DFT results

PBE run on WPt (P4/mmm), (001) surface finished: E_surf = 2.47 J m⁻²
r²SCAN run on L12 TaCo₃, spin polarization neglected finished: computed bandgap = 0.00 eV
r²SCAN run on orthorhombic molybdenum zinc boride MoZnB (Cmcm, orthorhombic) finished: volumetric mass density = 8.19 g cm⁻³, cohesion energy = 4.68 eV atom⁻¹, Fermi-level density of states = 0.36 per eV per atom
PBEsol run on α-Zr₂N₂S, under 4 GPa pressure finished: lattice parameter a = 3.571 angstrom, c = 6.310 angstrom, volumetric mass density = 5.778 g cm⁻³, nearest-neighbor distance averaged over all atoms = 2.242 angstrom, smallest first-neighbour distance of zirconium = 2.110 angstrom, first-shell Zr bond distance (max.) = 2.161 angstrom; vs expt.: Zr2N2S (P-3m1) at ambient pressure: a = 3.605, c = 6.421 Å (powder, diffraction)
PET-OMAD-S (machine-learned potential) run on antiperovskite Sr₃SnO (Pm-3m, cubic) finished: cell volume per atom = 26.4 Å^3/atom
r²SCAN run on cubic calcium iridium phosphide CaIrP (P2₁3, cubic) finished: E_form = -1.13 eV atom⁻¹
r²SCAN with independent particles and HSE06's gap, where absorption reaches 1 per μm run on tetragonal sodium strontium rhenium oxide NaSr₂ReO₆ (I4/m, tetragonal) (remark: by direct transitions alone, 0.26 eV above the indirect gap) finished: E(α = 1 μm⁻¹) = 3.76 eV
r²SCAN run on ZnTe grown at 900 °C (anion share 0.35) with P at a doping level of 10^19 cm⁻³ (remark: in holes, at the solubility limit) finished: log10 of the maximum achievable doping in cm⁻³ = 20.20
PBEsol run on tetragonal scandium yttrium aluminum nitride ScYAl₂N₄ (P4mm, tetragonal) finished: lowest optical phonon frequency at Γ (imaginary shown as negative) = -186.1 cm-1
r²SCAN run on tetragonal lithium nickel hydride Li₂NiH₂ (I4/mmm, tetragonal) (remark: the magnetic order is undecided) finished: net magnetic moment μ = 0.02 μ_B/atom
LDA run on AlB2-type scandium diboride (P6/mmm, hexagonal) finished: cell volume per atom = 9.6 Å^3/atom; vs expt.: volume 10.08 Å³/atom (diffraction)
r²SCAN+rVV10 run on Nb2CS2 (R-3m) finished: volumetric mass density = 5.44 g cm⁻³, cohesion energy = 6.53 eV atom⁻¹, Fermi-level density of states = 0.31 per eV per atom